Q: What does DFT (r2SCAN) give for orthorhombic YNi₅B₂ (Immm)?
A: The cell volume per atom is 11.0 Å³ per atom.

Q: What does r2SCAN+rVV10 give for rhombohedral LiScIn₂I₆ (R3)?
A: The average Bader volume of Li is 4.2 Å³, the average Bader volume of Sc is 11.4 Å³, the average Bader volume of In is 33.5 Å³ and the average Bader volume of I is 47.6 Å³.

Q: What does LAK give for cubic Ba₂AsTaO₆ (Fm3̄m)?
A: The optical transition energy (median) is 6.932 eV.

Q: What does hybrid DFT (HSE06) give for orthorhombic KAuUSe₃ (Cmcm)?
A: The theoretical band gap Eg is 1.78 eV.

Task: estimate the DFT (r2SCAN) result for orthorhombic HfTi₆In₅ (Immm).
Answer: largest spin magnetic moment in an atom-centered sphere 1.08 μ_B, mean spin splitting ⟨ΔEs⟩ of the filled bands (topmost 1 eV) 0.044 eV, mean spin splitting ⟨ΔEs⟩ of the empty bands (lowest 1 eV) 0.041 eV, maximal spin polarization P of the charge current 20 % and energy of the lowest competing magnetic order relative to the lowest altermagnetic order 0.3 meV per magnetic atom

Task: estimate the DFT (r2SCAN) result for tetragonal Mo₂Rh₉Pd (P4/mmm).
Answer: free-carrier plasma frequency 5.20 eV, Fermi velocity vF (rms) 4.44 ×10⁵ m/s, interconnect figure of merit ρλ 8.70 ×10⁻¹⁶ Ω m², lowest free-carrier plasma energy 3.94 eV, plasma frequency along the direction where it is highest 5.72 eV and product of bulk resistivity and mean free path (ρ0λ) along the optimal axis 7.24 ×10⁻¹⁶ Ω m²

Q: What does r2SCAN+rVV10 give for triclinic AuSO₄ (P1̄) (T = 300 K)?
A: The 50% quantile of the κL-weighted phonon frequency distribution is 39 cm^-1.

Q: What does DFT (r2SCAN) give for trigonal CoAg₄Cu₃ (P3m1) (+1.5% (101̄0) biaxial strain, out-of-plane dimension fixed)?
A: The DOS near EF (about ±0.2 eV) is 0.387 states/eV per atom, the electron spin polarization in an energy window around EF is -27.60 %, the maximum local spin moment is 2.082 μ_B, the strain-induced change in total energy is 4.852 meV per atom and the average in-plane normal stress (+ tensile, − compressive) is 3.692 GPa.

Task: estimate the HSEsol result for rhombohedral PbIn₃₂Sn₈S₃₁ (R3).
Answer: net magnetic moment μ 0.00 μB per atom

Task: estimate the DFT (r2SCAN) result for PrCoIn2 (Cmmm).
Answer: cell volume per atom 23.9 Å³ per atom

Q: What does r2SCAN+rVV10 give for Cmcm ZrGe2(010) on I41/amd TiO2(112) (remark: this method failed a lab check: work of separation)?
A: The ideal work of separation is 1.93 J m-2.

Task: estimate the DFT (r2SCAN) result for the neutral V_Ru defect in tetragonal RuPtO₄ (I4₁md) (24-atom host supercell).
Answer: mean radial shift ⟨Δr⟩ of the defect's first neighbours (negative if inward) 0.121 Å and maximum host-atom displacement Δr_max 0.254 Å

Task: estimate the DFT (r2SCAN) result for hexagonal ScNi₂In (P6₃/mmc).
Answer: electric field gradient (EFG) Vzz at scandium nuclei -1.63 ×10²¹ V/m², Sc-site field-gradient asymmetry parameter 0.00, Sc quadrupolar coupling constant CQ (absolute value) 8.67 MHz, highest pure quadrupole resonance frequency of scandium 1.86 MHz, electric field gradient (EFG) Vzz at nickel nuclei -2.93 ×10²¹ V/m² and Ni-site field-gradient asymmetry parameter 0.00

Q: What does r2SCAN+rVV10 give for monoclinic Rb₂CePaSe₄ (P2/m)?
A: The theoretical electronic band gap Eg with SOC included is 0.00 eV.

Task: estimate the DFT (r2SCAN) result for HfCrB2 (Amm2).
Answer: Re εr at 633 nm wavelength 3.5 and imaginary part of the dielectric function at 633 nm 22

Q: What does hybrid DFT (HSE06) give for rhombohedral Na₂Mg(CO₃)₂ (R3̄)?
A: The cell volume per atom is 10.5 Å³ per atom.
Measurements on it find a volume of 10.52 Å³/atom (diffraction).

Task: estimate the r2SCAN with HSE06 band edges result for the O_F defect in rhombohedral BaTiF₆ (R3̄m).
Answer: charge-state transition level (0/-1) referenced to the VBM 3.48 eV and charge-state transition level (0/-1) under the CBM 3.23 eV

Q: What does DFT (r2SCAN) give for amorphous Zr59B25Ti16 (remark: a learned potential made the glass; not converged)?
A: The 300 K thermopower is 1.6 μV/K.

Q: What does r2SCAN+rVV10 give for KPdSb2 (R3m)?
A: The per-atom electron population of the occupied Sb(5p) states is 3.5 and the barycentre of the filled part of the Sb 5p band referenced to the Fermi energy is -2.88 eV.

Q: What does DFT (r2SCAN) give for triclinic SiGeN₂O (P1) (+1.5% (001) biaxial strain, out-of-plane dimension fixed) (remark: without LO-TO splitting)?
A: The highest-frequency Γ mode without LO–TO splitting is 947 cm^-1.

Q: What does hybrid DFT (HSE06) give for orthorhombic V₅W₃ (Cmmm)?
A: The theoretical band gap Eg is 0.00 eV.

Q: What does r2SCAN+U give for triclinic SrFe₂(P₂O₇)₂ (P1̄) (T = 300 K)?
A: The a-axis phonon thermal conductivity κph is 2.7 W/(m K), the phonon thermal conductivity along b is 3.1 W/(m K) and the lattice thermal conductivity along [001] is 2.1 W/(m K).

Q: What does r2SCAN+rVV10 give for Cs2BaInBr5 (Cmc21)?
A: The E_above_hull is 69 meV per atom, the cohesive energy is 3.41 eV atom⁻¹ and the mass per unit volume is 4.15 g/cm³.

Q: What does r2SCAN+rVV10 with HSE06 band edges give for the cubic ScPdSb(100)/P-AuBr(001) interface?
A: The valence-band offset (film minus the substrate) is 1.90 eV and the conduction-band offset (film minus the substrate) is -0.20 eV.

Q: What does DFT (r2SCAN) give for orthorhombic ZrMoGa (Imma)?
A: The lightness in the CIE L*a*b* color space is 80, the a* value is 2, the CIELAB b* is 1 and the chroma C* is 2.

Q: What does r2SCAN shifted to the HSE06 gap give for monoclinic Sr₂PuHfO₆ (C2/m)?
A: The refractive index along the b axis at 589 nm is 1.96, the refractive index at 589 nm in a direction 16° from the a axis is 1.98 and the index of refraction at 589 nm for light polarized 50° from the c-axis is 2.01.

Q: What does r2SCAN+SOC give for electrons in CsSbS2 (P21/c)?
A: The (PF/τ)_max (300 K) is 11 ×10¹⁰ W/(m K² s), the (PF/τ)_max (600 K) is 17 ×10¹⁰ W/(m K² s) and the (PF/τ)_max (900 K) is 21 ×10¹⁰ W/(m K² s).

Q: What does DFT (r2SCAN) give for rhombohedral CsMgN₃O₆ (R3)?
A: The total (electronic + ionic) dielectric constant is 6.1.

Task: estimate the DFT (r2SCAN) result for monoclinic LaRhAu₂ (C2/c).
Answer: imaginary part of the interband dielectric function at 3 eV 14 and imaginary part of the interband dielectric function at 5 eV 8.5

Task: estimate the hybrid DFT (HSE06) result for tetragonal Zr₆RuRh (I4/mmm).
Answer: DOS near EF (about ±0.2 eV) 0.638 states/eV per atom, Voigt–Reuss–Hill shear modulus 58.76 GPa, modulus of elasticity (Hill average) 152.7 GPa, elastic stiffness coefficient c11 200.7 GPa, elastic stiffness coefficient c12 111.2 GPa and elastic stiffness coefficient c13 87.29 GPa

Task: estimate the DFT (r2SCAN) result for tetragonal BaTaO₂N (P4/mmm).
Answer: E_above_hull 76 meV per atom, cohesive energy 6.68 eV atom⁻¹, mass per unit volume 8.76 g/cm³ and formation energy with SOC -2.581 eV atom⁻¹

Task: estimate the r2SCAN+rVV10 result for a SrFI/TiNBr heterobilayer.
Answer: E_bind 9.19 meV Å⁻², interlayer spacing 3.73 Å and interface dipole Δ -0.00865 eV